Task: estimate the r2SCAN+rVV10 result for monoclinic LiCaAlN2 [P21/c].
Answer: volume per atom 11.3 Å3/atom

Task: estimate the DFT-PBEsol result for antifluorite Na2O (at 10 GPa).
Answer: electron band mass 0.34 m_e

In experiments on SiO2 (amorphous, fused silica) at ambient pressure, the band gap is 9.0 eV (298 K).
Task: estimate the HSE06@PBE result for beta-cristobalite SiO2 [I-42d] (at 4 GPa).
Answer: computed E_gap 8.19 eV

Q: What does r2SCAN+rVV10 give for In3PO4 [P63]?
A: The enthalpy of formation is -1.67 eV atom⁻¹.

Task: estimate the DFT-r2SCAN result for orthorhombic SrGe6 [Cmcm].
Answer: volume per atom 23.4 Å3/atom

Task: estimate the r2SCAN+rVV10 result for CsSnI3 [P4/mbm].
Answer: density 4.57 g cm⁻³, decomposition energy (negative if stable) 20 meV per atom and energy of cohesion 2.77 eV atom⁻¹

Task: estimate the DFT-r2SCAN result for YNi4Sn [F-43m].
Answer: density 8.58 g cm⁻³, decomposition energy (negative if stable) 49 meV per atom, energy of cohesion 4.66 eV atom⁻¹ and electronic density of states at the Fermi level N(EF) 0.82 per eV per atom

Q: What does DFT-r2SCAN give for tetragonal W7Ta [P-4m2]?
A: The enthalpy of formation is 0.07 eV atom⁻¹.

In the lab, GeO2 (P42/mnm) shows a shear modulus of 150 GPa (tetragonal), a Young's modulus of 378 GPa (tetragonal), a C11 of 337.2 GPa (single crystal, ultrasonics), a C12 of 188.2 GPa (single crystal, ultrasonics) and a C13 of 187.4 GPa (rutile structure, 298 K).
Task: estimate the DFT-PBEsol result for rutile GeO2 [P42/mnm].
Answer: isotropic shear modulus μ (Hill approximation) 131.1 GPa, aggregate Young's modulus Y (VRH) 330.2 GPa, elastic stiffness coefficient c11 289.3 GPa, elastic stiffness coefficient c12 172.1 GPa and elastic stiffness coefficient c13 167.5 GPa

Task: estimate the DFT-r2SCAN result for cubic LiY2Pb6 [Fm-3m].
Answer: density 9.53 g cm⁻³, decomposition energy (negative if stable) 168 meV per atom, energy of cohesion 3.21 eV atom⁻¹ and electronic density of states at the Fermi level N(EF) 0.48 per eV per atom

Task: estimate the r2SCAN+rVV10 result for monoclinic FeAsP3 [C2/c].
Answer: computed E_gap 0.84 eV

Q: What does DFT (LDA) give for monoclinic B2NP [Cm]?
A: The wavenumber of the lowest-lying optical phonon at the Brillouin zone centre (negative if imaginary) is 274.6 cm-1.

Task: estimate the DFT-PBEsol result for LiNiSb [P63/mmc].
Answer: magnetic moment per atom 0.00 μB/atom

Q: What does Boltzmann equation in PET-MAD (on a structure that the potential relaxed and DFT didn't) give for hexagonal LaSeF [P63/mmc] (temperature: 300)?
A: The phonon mean free path at 50% cumulative lattice thermal conductivity at 300 K (BTE, machine-learning potential) is 13.3 nm.

Task: estimate the DFT-r2SCAN result for monoclinic Cs2CoO3 [C2/m] (bands: r2scan).
Answer: bandwidth W of the frontier d states 2.60 eV, maximum hopping amplitude t_max of the frontier d bands 0.876 eV and frontier d-level spread 1.63 eV

Task: estimate the DFT-PBE result for monoclinic PdAu4Cu3Sn4 [C2/m].
Answer: volume per atom 19.0 Å3/atom